Crystal, Space group, Case, Method, Remark, Result, expt.
trirhenium nonaiodide, "P2_1/m, monoclinic", "V_{I}, defect at 4f (0.15, 0.59, 0.98), referenced to the host's decomposition phases", r²SCAN+rVV10 with HSE06 band edges, further charges may be stable, charge-state +1 formation energy (EF at the VB maximum) 0.88 eV; charge-state 0 formation energy (EF at the VB maximum) 1.59 eV, -
orthorhombic GeS, Pnma, "F on S's site, in the growth that favours it most", r²SCAN+rVV10 with HSE06 band edges, -, charge-state +1 formation energy (EF at the VB maximum) 0.42 eV; charge-state 0 formation energy (EF at the VB maximum) 1.61 eV; charge-state -1 formation energy (EF at the VB maximum) 2.52 eV, -
VMg2Ac3O9, "P-3m1, trigonal", -, r2SCAN, -, heat of formation -3.30 eV atom⁻¹, -
platinum cobalt oxide delafossite, -, -, r²SCAN+U, -, N(EF) with SOC 0.10 per eV per atom, -
alpha-calcium pentafluoroaluminate, "C2/c, monoclinic", -, r2SCAN, -, mean atomic volume 13.1 Å3/atom, volume = 13.09 Å³/atom (diffraction)
Cd3S2Se(10-10) surface, "P6_3mc, hexagonal", 10.9-Å-thick slab, LDA, -, E_vac − E_VBM 5.94 eV, -
CeLaO2Se, "P3m1, trigonal", -, HSE06, -, computed electronic band gap 2.64 eV, -
V6AuGa, C2/m, -, r2SCAN, -, heat of formation -0.10 eV atom⁻¹, -
Cd2SO6H2, "C2/c, monoclinic", -, r2SCAN, -, mass-specific isochoric heat capacity at 298 K 0.493 kJ/(kg K), -
GaSc3O6, "R-3, rhombohedral", "V_{Ga}, 3b site (0, 0, 0.5), under growth conditions most favorable to the defect", r²SCAN with HSE06 band edges, -, charge-state +2 formation energy (EF at the VB maximum) 4.23 eV; charge-state +1 formation energy (EF at the VB maximum) 5.05 eV; charge-state 0 formation energy (EF at the VB maximum) 6.49 eV; charge-state -2 formation energy (EF at the VB maximum) 9.40 eV; charge-state -3 formation energy (EF at the VB maximum) 11.28 eV, -
amorphous Hf0.4Zr0.35Al0.25Ox, -, -, r²SCAN+rVV10, a learned potential made the glass, "cv (harmonic, 500 K) 0.450 kJ/(kg K); cv (harmonic, 600 K) 0.467 kJ/(kg K)", -
V5W4Rh, P4/mmm, -, r2SCAN, -, real dielectric function ε1(633 nm) -7.1; imaginary permittivity ε″ at 633 nm 23, -